r2SCAN run on LaCrOS2 in Pnma finished: magnetic moment per atom = 0.60 Bohr magnetons per atom
HSE06 run on manganese rhodium phosphide MnRhP in Pnma, (010) surface, 5.4 Å film (remark: doubtful: it includes the strain energy of another functional's geometry) finished: surface energy σ = 1.65 J/m2
r2SCAN+U run on TlGa2NpBr6 in P21/c finished: E above hull = 106 meV/atom, mass density = 5.00 g/cm^3
r2SCAN run on Sc-Au-Ga compound Sc2Au8Ga in Immm finished: imaginary dielectric function ε_2 (interband only) at 3 eV = 10, imaginary dielectric function ε_2 (interband only) at 5 eV = 7.2
r2SCAN run on Nb-Au compound Nb2Au in I4/mmm finished: resistivity × MFP, worst axis = 13.4 ×10⁻¹⁶ Ω m²
PBEsol run on O7SV4 in Imm2, middle pair finished: cell parameter a = 6.286 Å, b = 11.43 Å, cell length c = 7.297 Å, closest separation of the S atom pair = 3.162 Å
r2SCAN+rVV10 run on gallium sulfide Ga2S3 in P21 finished: calculated E_gap = 2.87 eV; vs measured: Ga2S3 (monoclinic, Cc): band gap = 3.05 eV (single crystal, 300 K, thermoreflectance)
r2SCAN run on tetragonal BCr2, (332) surface, no spin finished: E_vac − E_F = 4.70 eV; vs measured: BCr2 (phase not stated): work function = 2.46 eV (thermionic emission)
r2SCAN+rVV10 run on bismuth tin telluride Bi2SnTe4 in R-3m finished: K_0 = 32 GPa; vs measured: bulk modulus = 35 GPa (synchrotron powder XRD in a diamond anvil cell)
r2SCAN run on BaMgIn11 in C2/m finished: Re ε_r at 633 nm wavelength = -31, imaginary permittivity ε″ at 633 nm = 25
r2SCAN run on barium tin tungsten oxide Ba2SnWO6 in R-3, (10-11) surface (remark: perhaps lowered by a distortion) finished: surface energy σ = 0.23 J/m2
r2SCAN run on chromium niobium selenide CrNb3Se6 in P6322 finished: g(E_F) = 0.23 per eV per atom
r2SCAN+rVV10 run on strontium uranium sulfide Sr2U3S8 in C2/m finished: mean atomic volume = 28.9 A^3/atom
LAK run on HfRh in Pm-3m finished: magnetic moment per atom = 0.00 Bohr magnetons per atom
r2SCANh run on tetragonal BaMoO4 finished: K_0 = 64 GPa; vs measured: bulk modulus = 56 GPa (scheelite, high-pressure synchrotron powder X-ray diffraction)
r2SCAN run on amorphous ZnSnO3, interstitial F, mean over sites (remark: the same calculation in HSE06 failed its lab check; a learned potential made the glass) finished: (0/-) defect level above the top of the valence band = 0.25 eV